Experimentally, YAlO3 (Pnma) has a size of the birefringence of 0.017 (single crystal, at 589 nm). Experimentally, YAlO3 (orthorhombic distorted perovskite (Pbnm), Pnma) has an electronic permittivity of 3.625 (single crystal, along b, 300 K, spectroscopic ellipsometry). Experimentally, YAlO3 (orthorhombic, Pnma) has a refractive index of 1.938 (single crystal, at 589 nm, birefringent). PBEsol predicts that YAlO₃ (#156) has a minimum optical phonon frequency ω_min at the Γ point (imaginary modes negative) of 140.1 1/cm, a mean electronic dielectric constant ε∞ of 4.090, an orientationally averaged refractive index in the long-wavelength limit of 2.022 and a birefringence Δn (ne − no) of -0.081. r²SCAN+D4 gives TeOF₂ (#29) a ρ of 4.66 g/cm³ and a decomposition energy ΔEd (compound minus competing phases) of 66 meV per atom.